Compound & Symmetry & Case & Method & Result & expt. \\
\hline
Li2W4O8I3Br7 & P-1 & temperature: 300 & r2SCAN+rVV10 & lattice contribution to the thermal conductivity at 300 K, maximized over direction (Boltzmann equation, r2SCAN functional) 4.04 W m⁻¹ K⁻¹; lattice contribution to the thermal conductivity at 300 K (directional average, single isotope per element, r2SCAN + BTE) 2.27 W m⁻¹ K⁻¹; four-phonon contribution to the total scattering rate of heat-carrying phonons at 300 K (BTE, r2SCAN) 19.0 %; phonon mean free path at 50% cumulative lattice thermal conductivity at 300 K (BTE, r2SCAN) 5.8 nm & - \\
SnCoNb half-Heusler & - & - & r2SCAN meta-GGA & lattice contribution to the thermal conductivity at 300 K, maximized over direction (Boltzmann equation, r2SCAN functional) 22.62 W m⁻¹ K⁻¹ & - \\
magnesium metaphosphate & #15 & - & r2SCAN meta-GGA & lattice contribution to the thermal conductivity at 300 K, maximized over direction (Boltzmann equation, r2SCAN functional) 13.27 W m⁻¹ K⁻¹; κ$_{L}$(isotopically pure)/κ$_{L}$(natural) − 1 (r2SCAN, 300 K) 0.49 % & - \\
aluminium tantalate & #13 & temperature: 300 & r2SCAN meta-GGA & lattice contribution to the thermal conductivity at 300 K, maximized over direction (Boltzmann equation, r2SCAN functional) 13.56 W m⁻¹ K⁻¹; lattice contribution to the thermal conductivity at 300 K (directional average, single isotope per element, r2SCAN + BTE) 11.35 W m⁻¹ K⁻¹; four-phonon contribution to the total scattering rate of heat-carrying phonons at 300 K (BTE, r2SCAN) 3.1 %; phonon mean free path at 50% cumulative lattice thermal conductivity at 300 K (BTE, r2SCAN) 47.8 nm; lattice thermal conductivity κ$_{a}$ at 300 K from r2SCAN BTE calculations 12.42 W m⁻¹ K⁻¹; κ$_{ph}$(300 K) parallel to b from the Peierls–Boltzmann equation at the r²SCAN level 8.09 W m⁻¹ K⁻¹ & AlTaO4 (C2/m): thermal conductivity = 3.9 W/(m K) (polycrystal, 94.5% dense, 298 K, laser flash with DSC heat capacity) \\